DFT results

| Crystal | Symmetry | System | Theory | Remark | Result | experiment |
|---|---|---|---|---|---|---|
| orthorhombic LaCrO3(110) on a hexagonal AlN(11-20) substrate | - | - | r2SCAN+rVV10 | - | work of interfacial separation 2.25 J m⁻²; minimum interfacial distance 1.77 angstrom; interface dipole -1.25 eV | - |
| hexagonal Li3Sb | P63/mmc | - | r²SCAN | - | mean Bader basin volume V_Bader of Li 4.2 Å³; mean Bader basin volume V_Bader of Sb 66.5 Å³ | - |
| Tl3P11 | Cm | - | r2SCAN+rVV10 | - | average volume per atom 24.0 Å^3/atom | - |
| BaIr3Si2 | P6/mmm | - | r²SCAN | - | N(E_F) including spin-orbit coupling 0.26 per eV per atom | - |
| amorphous germanium-arsenic-selenium (35 at.% Ge, 28 at.% As and 37 at.% Se) | - | - | r2SCAN+rVV10 | a learned potential made the glass | specific heat capacity in the harmonic approximation at 500 K 0.323 kJ/(kg K); specific heat capacity in the harmonic approximation at 600 K 0.325 kJ/(kg K) | - |
| MgY3N | Pm-3m | - | OFR2 | - | DOS within ~0.2 eV of E_F 1.073 states/eV per atom | - |
| cubic MgSiO3 perovskite | - | - | AFQMC | - | bulk modulus B 261 GPa | MgSiO3 (akimotoite): bulk modulus = 212 GPa (adiabatic) |
| Tl3CeBi2Se6 | C2/m | - | r2SCAN+rVV10 | - | Ce magnetic moment 1.02 μ_B | - |
| Ba2H3Br | P-3m1 | - | mBEEF | - | average volume per atom 22.8 Å^3/atom | volume = 21.56 Å³/atom (diffraction) |
| Mn2NiMoO6 | R3 | at 4 GPa | r²SCAN | doubtful | volume strain ε_V -2.011 % | - |
| Li2SrSe2 | P-3m1 | - | PBEsol+D3(BJ) | without LO-TO splitting | highest phonon wavenumber at q = 0 (without LO–TO splitting) 381 cm⁻¹ | - |
| Ti2CdC MAX phase | - | neutral missing Cd atom (V_Cd), 32-atom host supercell, chemical potentials taken from the elemental phases | SOGGA | doubtful: it includes the strain energy of another functional's geometry | energy of formation 2.09 eV | - |
| Cu3Si2 | R-3m | - | phonons alone in r2SCAN, at 300 K | - | electron λ_mfp (300 K, r2SCAN, any SOC correction applied) 10.6 nm; ρ_ph(300 K) 10.26 μΩ-cm | - |
| RhInBi | F-43m | - | r²SCAN | - | real relative permittivity (n² − k²) at 633 nm 0.62; dielectric loss factor ε″ at 633 nm wavelength 24 | - |
| CsCrP2Se6S | C2 | - | r2SCAN+rVV10 | - | minimum P–S interatomic distance 2.15 angstrom; minimum P–Se interatomic distance 2.18 angstrom; minimum Cr–Se interatomic distance 2.53 angstrom; minimum Cs–S interatomic distance 3.53 angstrom | - |
| ThRu2Ge2 (001) | I4/mmm | different surface termination | r²SCAN | - | WF 2.84 eV | - |
| C32H28Br2N8O2 | P-1 | - | r2SCAN+rVV10 | - | E_hull 305 meV per atom; atomisation energy per atom 4.98 eV per atom; density 1.57 g/cm³ | - |
| Cu5ZnSe | P4/mmm | - | r2SCAN+rVV10 | - | average volume per atom 13.4 Å^3/atom | - |
| Ta3WV4Ge4 | I4mm | - | GGA-PBEsol | doubtful: the cell and its end members may not have kept one structure | energy of mixing ΔE_mix (reference states: TaVGe and WVGe, both in space group P4/nmm) 0.250 meV per atom | - |
| BaSrAg2Te2F2 | P4mm | missing Ag atom (V_Ag) | HSE | - | acceptor ionization energy (-1/0) 0.07 eV; charge-state transition level (-1/0) under the CBM 2.22 eV | - |
| NiCuGa4 | I4/mcm | - | r²SCAN | metallic, and in good metals electrons carry most of the heat | Pugh's ductility index (B/G) 3.70; compressional wave velocity 4.42 km/s; transverse wave speed c_T 1.97 km/s; average acoustic velocity 2.22 km/s; θ_D 271 K; κ_L,min 0.78 W m⁻¹ K⁻¹ | - |
| CaTaO2N | Pmc21 | - | HSE06, corrected for spin-orbit coupling | - | heat of formation -2.48 eV per atom | - |
| Li8NpTe6 | R-3 | - | HSE | - | calculated band gap E_g 1.64 eV | - |
| YbNiGe2 | Immm | - | r²SCAN | - | absorption cross section per particle volume (C_abs/V) for a small sphere immersed in water, 400 to 700 nm 16 μm²/μm³; absorption cross section per particle volume (C_abs/V) for a small sphere immersed in water, 700 to 1350 nm 6.0 μm²/μm³ | - |
| Ba3Hf2O7 | I4/mmm | holes | r2SCAN + spin-orbit coupling | - | absolute Seebeck coefficient S(T = 900 K) at doping level N = 1e+18 cm⁻³ 861 μV/K; absolute Seebeck coefficient S(T = 900 K) at doping level N = 1e+19 cm⁻³ 663 μV/K; absolute Seebeck coefficient S(T = 900 K) at doping level N = 1e+20 cm⁻³ 464 μV/K; absolute Seebeck coefficient S(T = 900 K) at doping level N = 1e+21 cm⁻³ 268 μV/K | - |
| Cd2Sn2AsP3 | C2 | - | r2SCAN+rVV10 and r2SCAN | - | stiffness matrix element C44 39.3 GPa; stiffness matrix element C55 26.1 GPa; stiffness matrix element C66 40.7 GPa; stiffness matrix element C15 -11.4 GPa; stiffness matrix element C25 0.4 GPa; stiffness matrix element C35 9.8 GPa | - |
| AgCd2AlTe4 | I-42m | - | G0W0 with spin-orbit coupling | - | calculated band gap E_g 1.80 eV | - |
| LaCoC | P42/mmc | - | GGA-PBEsol | - | ω_ln 15.3 meV; λ × mean-squared phonon energy 296 meV² | - |
| Na2CoSnO4 | P2/m | - | HISS | - | average electron effective mass 0.37 m_e | - |
| CaMg2InO | P4/mmm | - | MACE-MPA-0 (machine-learned potential) | - | heat of formation -1.16 eV per atom | - |
| L12 FePd3 | Pm-3m | at 5 GPa | MEAM (force field) | - | lowest zone-centre optic mode frequency (negative when imaginary) 131.3 cm⁻¹ | - |
| ScNi2Ga | P63/mmc | - | r²SCAN | - | ε_2 at 0.5 eV excluding the intraband (Drude) term 78; ε_2 at 0.75 eV excluding the intraband (Drude) term 28; ε_2 at 1 eV excluding the intraband (Drude) term 19; ε_2 at 1.25 eV excluding the intraband (Drude) term 21; ε_2 at 1.5 eV excluding the intraband (Drude) term 21; ε_2 at 2 eV excluding the intraband (Drude) term 13 | - |